At the r2SCAN level, cubic Mo1 N1 (space group No. 221) shows a volume of 11.5 Å³/atom. In experiments on Mo1 N1 (P63mc), the volume is 10.01 Å³/atom (diffraction).
At the r2SCAN level, Sc4SnSbN (space group Cmcm) shows a magnetisation of 0.13 T and a spin polarisation at Fermi level of 27 %.
According to r2SCAN+rVV10, monoclinic Ac1 Ce2 Rb3 Se6 (space group No. 12) has a net magnetic moment of 0.00 μB/atom.
At the r2SCAN+rVV10 level, monoclinic Fe1 Mn1 Sb6 (space group No. 12) shows a volume of 24.7 Å³/atom.